We ran DFT (r2SCAN) on the lithium technetium nitride LiTcN2 [P63/mmc] and found that its net magnetization is 0.0 μ_B/atom.

We ran r2SCAN+U on the sodium manganese fluoride NaMnF3 [Pna21] and found that its average volume per atom is 13 Å3/atom. In experiments on NaMnF3 (Pnma), the volume is 12.76 Å³/atom (diffraction).